DFT results

compound, symmetry, theory, V/N [Å^3/atom], experimental value
MoTa₂N₃, P-62m, GGA-PBEsol, 11.0, -
beta-barium hexafluorozirconate, -, r²SCAN, 15.0, "volume 15.02 Å³/atom (293 K, diffraction)"
VTiO₃, R3c, r²SCAN, 10.2, -
Ni₄La₃Ge₂, P-62m, r²SCAN, 20.5, -